Sr3InCrO6 [No. 167] by r2SCAN+U → electron effective mass in the ab plane 0.52 m_0, me*[001] 0.35 m_0
double perovskite Sr2SmSbO6 by DFT-r2SCAN (remark: 4f levels left out) → computed band gap Eg 4.64 eV
Nb6Cu3Ag [No. 38] by SG4 → D(E) averaged from about 0.2 eV below to about 0.2 eV above EF 0.620 states/eV per atom
TlAlS2 [No. 15] by DFT-HSE06 → computed lowest direct bandgap 2.62 eV, computed energy gap including spin-orbit interaction 2.31 eV
Ba3ZnSb2O9 [P-3m1] by DFT-r2SCAN → average volume per atom 13.7 Å³/atom [expt.: Ba3ZnSb2O9 (P63/mmc): volume = 14.29 Å³/atom (diffraction)]
a-SiBZrOx (Si:B:Zr = 58:36:6) by r2SCAN+rVV10 (remark: a learned potential made the glass) → material density 2.245 g/cm3, Young's modulus (Y) 42.455 GPa, cation coordination number (mean) 3.662, average bond distance 1.570 Å, formation energy E_f -2.852 eV atom⁻¹
MgCdTe2 [No. 156] by r2SCAN + SOC (remark: The undoped crystal's own electrons and holes change the coefficient by 10 μV/K or more up to 10¹⁸ per cm³ at 900 K, and the second set's often at heavier doping and lower temperature too. Those values hang on the gap, and on giving electrons and holes the same relaxation time. r2SCAN usually makes a gap too narrow. HSE06 gives these bands a gap of 1.52 eV) → undoped electrical conductivity over relaxation time along the a axis at 600 K 4.3e-05 ×10¹⁸ per Ω m s, undoped electrical conductivity over relaxation time along the a axis at 900 K 0.0052 ×10¹⁸ per Ω m s, conductivity-to-relaxation-time ratio (undoped, c direction, 600 K) 3.3e-05 ×10¹⁸ per Ω m s, conductivity-to-relaxation-time ratio (undoped, c direction, 900 K) 0.0038 ×10¹⁸ per Ω m s
amorphous InGaZnO4, interstitial Ag, mean over sites by DFT-HSE06 (remark: this method missed its lab check; a learned potential made the glass; often inside a band) → E_vert(+2→+3) referenced to the valence band maximum -0.61 eV, EC − Et, vertical transition +2 → +3 3.28 eV, E_vert(+1→+2) referenced to the valence band maximum -0.39 eV, EC − Et, vertical transition +1 → +2 3.07 eV